Formula & Space group & System & observed & Theory & Remark & Result \\
\hline
BaCa2Au4Bi & Pmmm, No. 47 & - & - & r2SCAN meta-GGA & - & density 9.49 g/cm³; cohesive energy Ec 3.56 eV per atom; electronic density of states at the Fermi level N(EF) 0.447 per eV per atom \\
SrPd5P3 & Cmcm, No. 63 & - & - & a learned potential, quasi-harmonic to first order, on a structure that the potential relaxed and DFT didn't & - & mean linear thermal expansivity at 300 K calculated with a machine-learned force field (MLFF) 12.1 ppm/°C; mean αL (ML potential, 300–1000 K) 12.7 ppm/°C; thermodynamic Grüneisen parameter at 300 K computed with a machine-learned interatomic potential 2.15; constant-volume temperature derivative of pressure at 300 K from a machine-learned force field 4.97 MPa/K; lattice thermal expansion coefficient (1/a)(da/dT) at 300 K with an ML potential 17.1 ppm/°C; MLIP-predicted axial thermal expansion coefficient αb at 300 K 11.9 ppm/°C \\
AgCeNSe & P4/nmm & - & - & r2SCAN meta-GGA & - & heat of formation -1.25 eV per atom \\
LaPmO3 & Cm, No. 8 & - & - & r2SCAN meta-GGA & - & heat of formation -3.69 eV per atom \\
Sc2Tc & I4/mmm, No. 139 & - & - & PBEsol with the coupling to phonons & - & linear specific heat coefficient 14.33 mJ/(mol K²) \\
Rh2IrO6 & C2/m, No. 12 & - & - & r2SCAN meta-GGA & - & magnetic moment 0.00 μB/atom \\
antifluorite Rb2S & - & (110) in-plane biaxial strain of +1.2% & - & rev-vdW-DF2 & - & calculated min. direct gap 2.222 eV \\
AgNbSe2 & P6_3mc, No. 186 & - & - & r2SCAN meta-GGA & - & cell volume per atom 20.8 Å³ per atom \\
CsCl-type RbI & Pm-3m & - & RbI (Fm-3m): highest zone-centre phonon 76 cm⁻¹ (film, far-infrared transmission) & DFT (PBEsol) & without LO-TO splitting & top zone-centre optical mode 62 cm-1 \\
Ti2RuAl & P4/mmm, No. 123 & - & - & DFT (PBEsol) & - & Debye temperature ΘD from the average sound velocity 399.2 K \\
hexagonal MoP & - & - & - & LDA (VWN) & - & electronic density of states near the Fermi level (within about 0.2 eV) 0.385 states/eV per atom; mean Fermi velocity ⟨vF⟩ 6.297 10⁵ m/s; intraband plasma frequency ωp (isotropic average) 5.545 eV; ab-plane unscreened plasma frequency 5.246 eV; intraband plasma frequency ωp (E ∥ c) 6.099 eV; (ρλ)_avg over directions 11.04 10⁻¹⁶ Ω m² \\
Na2PdBr6 & R-3, No. 148 & - & - & r²SCAN+rVV10 & - & heat of formation -0.97 eV per atom \\